Simulation summary

vacancy-ordered double perovskite Cs2PtCl6 (space group Fm-3m), +1.6% uniaxial strain along [110], other dimensions held | DFT-HSE06 | calculated direct band gap 3.473 eV; vs observed: unstrained Cs2PtCl6 (Fm-3m): optical gap = 2.16 eV (powder)
AlGa4InO12Sc2 (space group #5), +2% strain along [100], no Poisson relaxation | MVS | calculated direct band gap 3.776 eV
AlIn5Sb6 (space group #115) | TASK | calculated direct band gap 0.646 eV
SnBr2I2 (space group C2/c), at 0.5 GPa | DFT-r2SCAN | calculated direct band gap 2.383 eV